Ga2AlP3 (space group P3m1); PBEsol; bulk modulus: 86 GPa
chromous orthosilicate (space group C2/c); r2SCAN+U; mass density: 4.10 g/cm^3; energy above the lowest-energy combination of other phases: 290 meV/atom
BaCoN (space group P6_3/mmc); r2SCAN; mass density: 4.83 g/cm^3; atomization energy per atom: 4.39 eV/atom
LMP (space group Cc); r2SCAN+U; V/N: 12.6 Å³ per atom [measured: LiMnPO4 (Pnma): volume = 10.81 Å³/atom (diffraction)]